Simulation summary

| Formula | Space group | Functional | Speed of sound (shear waves, polycrystal) [km/s] | Debye temperature from elastic wave velocities [K] | measured |
|---|---|---|---|---|---|
| CdTa3 | Cmmm | r2SCAN | 1.854 | 234.8 | - |
| TaSnZrSe4Te2 | Cm | PBEsol | 1.499 | 166.1 | - |
| AlZnSiN3 | P21 | PBEsol | 5.186 | 787.4 | - |
| NiSi | Pmmn | PBEsol | 3.504 | 520.6 | NiSi (Pnma): Debye temperature 497 K (single crystal, calorimetric, T^3 term of the low-temperature specific heat) |
| Ga4Co5Fe | P4/mmm | PBEsol | 3.000 | 444.6 | - |
| HgNiPt4 | P4/mmm | PBEsol | 1.767 | 240.9 | - |
| HfSnK2Te3Se | Pm | PBEsol | 1.880 | 195.9 | - |
| VH | Cccm | PBEsol | 3.490 | 590.9 | - |
| IrCo3Mo12 | Fm-3 | PET-OMat-S (machine-learned potential) | 2.931 | 399.6 | - |
| Al6Ag6Y2La | Fmmm | PET-OMat-S (machine-learned potential) | 1.626 | 199.5 | - |
| PtSnS4 | P2/c | PET-OMat-S (machine-learned potential) | 2.256 | 262.3 | - |